Simulation summary

compound, symmetry, system, functional, remark, volume per atom [Å^3/atom], experiment
MgHfRh4Zn2, P4/mmm, -, GAM, -, 15, -
K2NaGeOF5, "I4mm, tetragonal", -, DFT (PBEsol), -, 14, -
Cd5STe4, I-4m2, -, MACE-MPA-0 (machine-learned potential), -, 34, -
ordered Sr0.5Ca0.5Mg2Al2N4, "P1, triclinic", -, DFT (PBEsol), -, 12, -
Sc6Co5Zn, "Immm, orthorhombic", -, r2SCAN meta-GGA, -, 16, -
ordered ScP0.25As0.25Sb0.5, "P2/m, monoclinic", -, r2SCAN+SOC, -, 22, -
Gd0.25Er0.75PdSi, "Pmmn, orthorhombic", random-alloy phase, r2SCAN meta-GGA, -, 18, -
MoPd3, R-3m, -, r2SCAN+rVV10, -, 15, -
fcc metallic lead, -, -, r2SCAN+rVV10, -, 30, volume = 30.32 Å³/atom (diffraction)
Sc2Te2Se, "Cc, monoclinic", -, PET-OMat-S (machine-learned potential), -, 29, -
CoPd5, P-62m, +0.75% biaxial strain in the (10-10) plane, HSE06 hybrid DFT, "doubtful: the cells may be in different spin or electronic states, so their differences needn't come from the stated change", 15, -
Mo2Ir3B5, Imm2, -, r2SCAN meta-GGA, -, 11, -
Co2PtSn4, "R-3m, rhombohedral", -, r2SCAN meta-GGA, -, 19, -
Ti5WC6, C2/m, -, r2SCAN meta-GGA, -, 10, -
WP2, C2/m, -3% uniaxial strain along [100], SG4, -, 14, unstrained WP2 (C2/m): volume = 14.60 Å³/atom (diffraction)
SnCd4Se4Te, "R3m, rhombohedral", +1.6% biaxial strain parallel to (0001), DFT (PBEsol), -, 24, -